formula, space group, method, result, observed
SrCa2(O2)3, C2/c, hybrid DFT (HSE06), calculated minimum vertical gap between the valence and conduction bands 5.25 eV, -
potassium trichloride, P4/mmm, DFT (r2SCAN), calculated minimum vertical gap between the valence and conduction bands 2.71 eV, -
VF4, P21/c, r2SCANh, calculated minimum vertical gap between the valence and conduction bands 3.08 eV; ρ_calc 3.30 g/cm³, "density 3.15 g/cm³ (293 K, pyknometry)"
AuTeI, P2_1/c, DFT (PBE), calculated minimum vertical gap between the valence and conduction bands 1.09 eV, "optical gap 0.9 eV (approximate value, spectral reflectance)"
K4Ac7Cl25, Pm, HSEsol, calculated minimum vertical gap between the valence and conduction bands 5.95 eV; calculated band gap in the presence of spin-orbit coupling 5.83 eV; energy above the convex hull of competing phases 17 meV atom⁻¹, -
AgCoF3, R-3c, r2SCAN+U, calculated minimum vertical gap between the valence and conduction bands 2.11 eV, -
Li2ZrBr4Cl2, Cc, hybrid DFT (HSE06), calculated minimum vertical gap between the valence and conduction bands 3.99 eV, -
caesium pentafluorotellurate(IV), P1, hybrid DFT (HSE06), calculated minimum vertical gap between the valence and conduction bands 6.98 eV, -
Mg3InAs3, C2221, DFT (r2SCAN), calculated minimum vertical gap between the valence and conduction bands 0.99 eV, -
Lu2SeF4, R-3m, r2SCANh, calculated minimum vertical gap between the valence and conduction bands 4.66 eV; ρ_calc 8.81 g/cm³, -
K2AgP, Cmcm, hybrid DFT (HSE06), calculated minimum vertical gap between the valence and conduction bands 1.95 eV, -
Li10Hg2S7, Cm, DFT (r2SCAN), calculated minimum vertical gap between the valence and conduction bands 2.49 eV, -
indium(II) sulfide, I4/mmm, hybrid DFT (HSE06), calculated minimum vertical gap between the valence and conduction bands 1.66 eV, "InS (orthorhombic, Pnnm): smallest direct gap 2.58 eV (single crystal, 10 K, optical absorption)"
Mg4ReN5, I-4, hybrid DFT (HSE06), calculated minimum vertical gap between the valence and conduction bands 3.20 eV, -
K4Po3, R-3m, hybrid DFT (HSE06), calculated minimum vertical gap between the valence and conduction bands 1.47 eV, -
MnTcO3, R-3, r2SCAN+U, calculated minimum vertical gap between the valence and conduction bands 1.90 eV, -
Cs2PoSeS, Imm2, hybrid DFT (HSE06), calculated minimum vertical gap between the valence and conduction bands 1.26 eV; calculated band gap in the presence of spin-orbit coupling 1.53 eV, -
CaO6, Fddd, DFT (r2SCAN), calculated minimum vertical gap between the valence and conduction bands 1.70 eV, -
La2GeBr2, R-3m, hybrid DFT (HSE06), calculated minimum vertical gap between the valence and conduction bands 0.89 eV, -
ordered Zr0.5Ti0.5O2, P2/c, hybrid DFT (HSE06), calculated minimum vertical gap between the valence and conduction bands 5.15 eV; ρ_calc 5.35 g/cm³; energy above the convex hull of competing phases 20 meV atom⁻¹, "Zr0.5Ti0.5O2 (alloy, Pbcn): band gap 3.65 eV (diffuse reflectance at room temperature); Zr0.5Ti0.5O2 (orthorhombic, Pbcn): density 5.15 g/cm³ (theoretical density from unit cell)"
Ag2FeGeSe4, Pmn2_1, DFT (r2SCAN), calculated minimum vertical gap between the valence and conduction bands 0.65 eV, -
SbBO3, P2_1, r2SCAN+D4, calculated minimum vertical gap between the valence and conduction bands 4.50 eV, -
cesium trifluorostannate, Pnma, hybrid DFT (HSE06), calculated minimum vertical gap between the valence and conduction bands 4.73 eV, -
Rb2NaGaF6, Fm-3m, hybrid DFT (HSE06), calculated minimum vertical gap between the valence and conduction bands 8.66 eV, -
Hg3Sb2S6, C2/m, r2SCAN+rVV10, calculated minimum vertical gap between the valence and conduction bands 1.12 eV, -
Cs3LaCl6, Fm-3m, hybrid DFT (HSE06), calculated minimum vertical gap between the valence and conduction bands 6.00 eV, -
silver hexathiohypodiphosphate, P-1, hybrid DFT (HSE06), calculated minimum vertical gap between the valence and conduction bands 2.98 eV, -
defect chalcopyrite CdAl2Te4, -, HSE06+D3, calculated minimum vertical gap between the valence and conduction bands 2.66 eV; ρ_calc 5.23 g/cm³; energy above the convex hull of competing phases -25 meV atom⁻¹, "density 5.1 g/cm³ (defect chalcopyrite, structure uncertain)"
CuAsTe2, P3m1, hybrid DFT (HSE06), calculated minimum vertical gap between the valence and conduction bands 1.01 eV; ρ_calc 6.35 g/cm³; energy above the convex hull of competing phases 61 meV atom⁻¹, -
Cs2CuSb, Cmcm, hybrid DFT (HSE06), calculated minimum vertical gap between the valence and conduction bands 1.78 eV; ρ_calc 4.54 g/cm³; energy above the convex hull of competing phases -31 meV atom⁻¹, -
LiCH3, I-43m, hybrid DFT (HSE06), calculated minimum vertical gap between the valence and conduction bands 4.80 eV, -
bismuth orthoborate, R3, hybrid DFT (HSE06), calculated minimum vertical gap between the valence and conduction bands 5.00 eV, -